Computed values

* Ba2SiO4 (space group P21/m): r²SCAN mean atomic volume 17.8 Å^3/atom [measured: Ba2SiO4 (Pnma): volume 15.84 Å³/atom (diffraction)]
* Y$_2$Fe$_3$B$_6$ (space group Cmmm, orthorhombic): r²SCAN mean atomic volume 10.8 Å^3/atom
* TiRaN2 (space group No. 129): r2SCAN+rVV10 mean atomic volume 16.7 Å^3/atom
* Mg$_2$V$_3$O$_8$ (space group C2/m, monoclinic), +3% biaxial strain in the (001) plane: GGA-PBEsol mean atomic volume 10.5 Å^3/atom
* GaAl$_4$As$_5$ (space group I-4m2, tetragonal): GGA-PBEsol mean atomic volume 22.8 Å^3/atom
* Ti$_2$VMoN$_2$ (space group Imm2, orthorhombic), -3% uniaxial strain along [001]: r2SCAN+rVV10 mean atomic volume 11.6 Å^3/atom
* Zr$_2$Pd$_3$Pt$_3$ (space group Pmmm, orthorhombic): r²SCAN mean atomic volume 16.1 Å^3/atom
* K$_2$BaPaTe$_4$ (space group P2/m, monoclinic): r2SCAN+rVV10 mean atomic volume 39.6 Å^3/atom
* 2H-SnS$_2$: r2SCAN+D3(BJ) mean atomic volume 23.0 Å^3/atom
* infinite-layer SrCuO2 (space group P4/mmm): mBEEF mean atomic volume 13.5 Å^3/atom
* AuSe2Br6 (space group P-1), at 1 GPa: rev-vdW-DF2 mean atomic volume 28.8 Å^3/atom
* MgMnPt6 (space group P4/mmm): r²SCAN mean atomic volume 15.0 Å^3/atom
* CdPbS2 (space group P4/mmm): HSEsol mean atomic volume 22.7 Å^3/atom
* TlY(SeO4)2 (space group C2/m): r²SCAN mean atomic volume 18.2 Å^3/atom
* Ca$_2$RuGe$_2$ (space group C2/m, monoclinic): r²SCAN mean atomic volume 21.7 Å^3/atom
* Na$_4$CrSbO$_6$ (space group C2, monoclinic): r2SCAN+U mean atomic volume 11.2 Å^3/atom
* Y6SbP4 (space group Cmcm): r2SCAN+rVV10 mean atomic volume 24.7 Å^3/atom
* NbZrGe2O8 (space group P-42m): GGA-PBEsol mean atomic volume 10.6 Å^3/atom
* quadruple perovskite CaCu$_3$Fe$_4$O$_{12}$ (space group Im-3, cubic): r2SCAN+U mean atomic volume 9.9 Å^3/atom
* Zr$_6$GaP$_2$ (space group P-62m, hexagonal), -1.5% biaxial strain in the (0001) plane: r2SCAN+D3(BJ)-ATM+SOC mean atomic volume 18.8 Å^3/atom
* NaDyPd$_6$O$_8$ (space group Pm-3, cubic): r²SCAN mean atomic volume 11.9 Å^3/atom
* AgCoPuCl6 (space group P-31c): r2SCAN+U mean atomic volume 25.3 Å^3/atom
* ZrIr$_7$ (space group Fm-3m, cubic): rVV10 mean atomic volume 15.5 Å^3/atom
* MoNi$_3$Pt$_{12}$ (space group P4/mmm, tetragonal): r²SCAN mean atomic volume 14.5 Å^3/atom